{"compound": "cubic Tl3NbSe4", "space_group": "I-43m", "method": "r2SCAN+rVV10", "shear modulus G [GPa]": 8, "Young's modulus of elasticity [GPa]": 21}
{"compound": "orthorhombic Cd2UWO8", "space_group": "Cmmm", "method": "r2SCAN meta-GGA", "mh* (∥ a) [m_0]": 0.39, "hole effective mass along c [m_0]": 9.1, "hole mass along the b-axis [m_0]": 9.3}
{"compound": "tetragonal Sr2CoMnO6", "space_group": "I4/mmm", "method": "r2SCAN+U", "E_f [eV atom⁻¹]": -2.2}
{"compound": "LaSc2In2N5", "space_group": "Imm2", "method": "mBEEF", "remark": "doubtful: it includes the strain energy of another functional's geometry", "E_f [eV atom⁻¹]": -1.0}
{"compound": "GaN (0001)/amorphous Ga2O3 interface", "method": "r2SCAN with dielectric-dependent hybrid r2SCAN band edges", "remark": "a learned potential made the glass; this method failed its lab check", "valence band discontinuity (barrier for holes) [eV]": 1.18, "IPE barrier Φe [eV]": 3.75, "experiment": "the interface of GaN with Ga2O3: valence band offset 1.4 eV (GaN's edge is the higher, polycrystalline Ga2O3, by oxidation, XPS Kraut method)"}
{"compound": "monoclinic digallium pentatelluride (Ga2Te5)", "space_group": "C2/m", "method": "HSE06 hybrid DFT", "computed direct band gap [eV]": 1.22, "computed band gap including spin-orbit coupling [eV]": 0.79, "computed spin-orbit-corrected direct band-gap energy [eV]": 1.07, "experiment": "Ga2Te5 (I4/m): smallest direct gap 1.36 eV (film, optical absorption corrected for scattering)"}
{"compound": "tetragonal Ba2AgIn", "space_group": "P4/mmm", "method": "r2SCAN meta-GGA", "ρλ product along the least favorable axis [×10⁻¹⁶ Ω m²]": 26.3}
{"compound": "rhombohedral Sb8Se9", "space_group": "R-3m", "method": "r2SCAN+rVV10", "Sb 5s orbital occupancy per atom": 1.9, "occupied Sb 5s band center relative to the Fermi level [eV]": -8.94, "Sb 5p orbital occupancy per atom": 2.6, "Se 4p orbital occupancy per atom": 4.4, "occupied Se 4p band center relative to the Fermi level [eV]": -3.39}
{"compound": "monoclinic Mn2P2S7", "space_group": "C2", "system": "T = 300 K", "method": "r2SCAN meta-GGA", "ω at 50% κph accumulation [cm^-1]": 34, "ω at 90% κph accumulation [cm^-1]": 72}
{"compound": "monoclinic gadolinium disilicate (Gd2Si2O7)", "space_group": "C2/m", "method": "r2SCAN meta-GGA", "EFG Vzz (Gd) [×10²¹ V/m²]": 19.7, "EFG asymmetry (Gd)": 0.58, "magnitude of CQ(Gd) [MHz]": 605, "position of the highest-frequency peak in the gadolinium NQR spectrum [MHz]": 319, "EFG Vzz (Si) [×10²¹ V/m²]": 2.12, "EFG asymmetry (Si)": 0.30}
{"compound": "ZnNi3S4", "space_group": "P-43m", "method": "DFT (PBEsol)", "compression modulus [GPa]": 52}
{"compound": "rhombohedral InGaPSb", "space_group": "R3m", "method": "DFT (PBEsol)", "lowest optical phonon frequency at Γ (imaginary shown as negative) [cm^-1]": 40.74}
{"compound": "ZnGaAlS4", "space_group": "I-4", "method": "DFT (PBEsol)", "computed bandgap energy [eV]": 2.8}
{"compound": "hexagonal Ga2S3", "space_group": "P61", "system": "S on Ga's site, site 6a at 0.02 0.36 0.66", "method": "r2SCAN with HSE06 band edges", "number of unpaired electrons (q = +1)": 0.00, "number of unpaired electrons (q = 0)": 1, "number of unpaired electrons (q = -1)": 0.00, "number of unpaired electrons (q = -2)": 1, "number of unpaired electrons (q = -3)": 0.00}
{"compound": "trigonal NiPdCl6", "space_group": "P-31c", "method": "HSE06 hybrid DFT", "computed bandgap energy [eV]": 2.4}
{"compound": "monoclinic La6As2Te3Se", "space_group": "C2/m", "method": "r2SCAN+rVV10", "density of states at the Fermi level with spin-orbit coupling [per eV per atom]": 0.42}